Computed values

## Sc₂Pd₃Al₉ (C2/c)
r²SCAN results
average volume per atom: 16.2 Å³ per atom

## TaCo₂Al₅ (I4/mmm), at 3 GPa
HISS+SOC results
average volume per atom: 13.0 Å³ per atom

## Cd2SeTe (P-4m2), -2.25% uniaxial strain along [001]
r²SCAN results
average volume per atom: 31.8 Å³ per atom

## Li₂BaSe₂ (P3̄m1)
r²SCAN results
average volume per atom: 25.7 Å³ per atom

## CsTlTcCl₆ (P3̄1c)
r²SCAN+rVV10 results
average volume per atom: 33.2 Å³ per atom

## sodium metaborate (NaBO₂) (R3̄c)
vdW-DF-cx results
average volume per atom: 11.0 Å³ per atom
experiment: volume 11.08 Å³/atom (diffraction)

## ordered Sn₀.₅Ge₀.₅O₂ (Cmmm)
HSE results
average volume per atom: 10.6 Å³ per atom

## Ca₂Rh₃In (R3̄m)
r²SCAN results
average volume per atom: 19.1 Å³ per atom

## HfAuZnIn (F4̄3m)
r²SCAN results
average volume per atom: 18.6 Å³ per atom

## GeO2 (Pa-3)
GGA-PBEsol results
average volume per atom: 8.7 Å³ per atom
experiment: GeO2 (P42/mnm): volume 9.21 Å³/atom (diffraction)

## NiAs-type titanium monotelluride, at 3 GPa
r²SCAN+D3(BJ)-ATM results
average volume per atom: 20.3 Å³ per atom
experiment: TiTe (P63/mmc) at ambient pressure: volume 20.34 Å³/atom (diffraction)

## Fe2NiPd6 (Fmmm)
r²SCAN results
average volume per atom: 14.0 Å³ per atom

## CdMg4S2Te3 (Cm)
r²SCAN results
average volume per atom: 29.3 Å³ per atom

## Al₇B₁₆ (P6/mmm), no spin
r²SCAN results
average volume per atom: 8.6 Å³ per atom

## MnIr4Ga (P-3m1)
r²SCAN results
average volume per atom: 14.0 Å³ per atom

## Mo₂RuAl₉ (P312)
AM05 results
average volume per atom: 14.8 Å³ per atom

## Nb₃W (Pm3̄n)
HSE12 results
average volume per atom: 17.6 Å³ per atom

## CaSc₂Pt₃ (P4/mmm)
r²SCAN results
average volume per atom: 18.9 Å³ per atom

## SrMo₂Ge₂C (P4/mmm)
r²SCAN+SOC results
average volume per atom: 17.2 Å³ per atom

## Ag₂CuMgF₆ (P2₁/c)
r²SCAN+U results
average volume per atom: 12.1 Å³ per atom

## Al₃NP₂ (P4̄m2), +3% uniaxial strain along [001]
GGA-PBEsol results
average volume per atom: 16.6 Å³ per atom

## V₂Pt₉Ag (P4/mmm)
r²SCAN results
average volume per atom: 15.0 Å³ per atom

## skutterudite Sn₃Ir₂S₃ (R3̄)
r²SCAN results
average volume per atom: 21.0 Å³ per atom

## Zr2CuZn (P4/mmm)
HSE results
average volume per atom: 18.0 Å³ per atom